We ran a hybrid's calculation of manganese's light (HSE06 ΔSCF on r2SCAN+U's structure, scaled to measurement) on O4Rb2Zn3 (C2/c) and found that its energy of Mn²⁺'s emission is 2.034 eV.